triclinic VTi₂FeO₇ in No. 2, double counting: following, kelvin: 1200 by PBEsol+DMFT at 1200 K => magnetic ions' share of the states at the poorer edge of the gap by DMFT, taken as 0 if there is no gap or a wide band sets it 73 %
rhombohedral Ca₂N in No. 166 by DFT (PBEsol) => density of states within about 0.2 eV of the Fermi level 0.299 states/eV per atom, mean Fermi velocity 4.594 10⁵ m/s, Drude plasma energy (mean over directions) 2.688 eV, Drude plasma energy (in the basal plane) 3.222 eV, Drude plasma energy (along c) 0.954 eV, resistivity times mean free path, ρλ (mean over directions) 31.50 10⁻¹⁶ Ω m²; vs expt.: plasma energy = 2.78 eV (Drude-Lorentz fit to reflectivity)
FeLiAs, film, in (100) orientation,, ~8 Å thick, outermost Li replaced by Cd by DFT-LDA => net magnetic moment 0.51 μB/atom
tetragonal ZrGeSb (101) in No. 139 by r2SCAN+rVV10 => surface energy 1.34 J/m2
half-Heusler SnNiTi by DFT (PBEsol) => lowest optical phonon at the zone centre (negative if imaginary) 225.9 cm⁻¹, mean lattice thermal conductivity at 300 K 17.37 W/(m K), mean lattice thermal conductivity at 300 K with a single isotope of each element 18.30 W/(m K); vs expt.: thermal conductivity = 8 W/(m K) (half-Heusler, 298 K, total, approximate, steady state)
cubic RuMgSc₂ in No. 225 by r2SCAN meta-GGA => volume 18.7 Å³/atom
6H-SiC in No. 186, +3% strain applied along the [0001] axis by DFT (PBE) => hole mass (harmonic mean over directions) 0.720 m_e; vs expt.: unstrained SiC (6H, P63mc): hole mass = 1 m_e (single overall value)
tetragonal RuTiSr₂O₆ in No. 87, (001) plane strained biaxially by -1.6% by AM05 => net magnetic moment 0.19 μB/atom
KTbCr2O8 in P212121 by HSE06 hybrid DFT (remark: 4f levels left out) => calculated band gap 4.13 eV
pyrite-type AuSb₂, under 4 GPa by DFT (PBE) => density of states within about 0.4 eV of the Fermi level 0.407 states/eV per atom
tetragonal BePt₂ in No. 139 by DFT (PBEsol) => density 17.70 g/cm³, states at Fermi level 0.36 per eV per atom
rhombohedral LuI₃ in No. 148 by HSE06 hybrid DFT => calculated band gap 4.03 eV; vs expt.: band gap = 4.2 eV
tetragonal Cu₂LaRbO₄ in No. 123 by r2SCAN meta-GGA => density 5.88 g/cm³, energy above competing phases 26 meV/atom, cohesive energy 4.79 eV/atom
L10 CuAu by EAM (force field) (remark: without LO-TO splitting) => highest zone-center phonon frequency 196 cm-1
LiPbBr3 in R3c by PET-MAD, harmonic (on a structure that the potential relaxed and DFT didn't) => lowest optical phonon at Γ (negative if imaginary) by a learned potential 47 cm⁻¹, highest phonon at Γ without the LO shift by a learned potential 230 cm⁻¹, lowest phonon among the waves that double the cell (negative if imaginary) by a learned potential 22 cm⁻¹, most imaginary phonon (negative, or 0 if there is none) by a learned potential 0 cm⁻¹, top of the phonon spectrum by a learned potential 249 cm⁻¹, mean phonon frequency by a learned potential 102 cm⁻¹
cubic Co₄FeZr₃ in No. 229 by r2SCAN meta-GGA => formation energy -0.18 eV/atom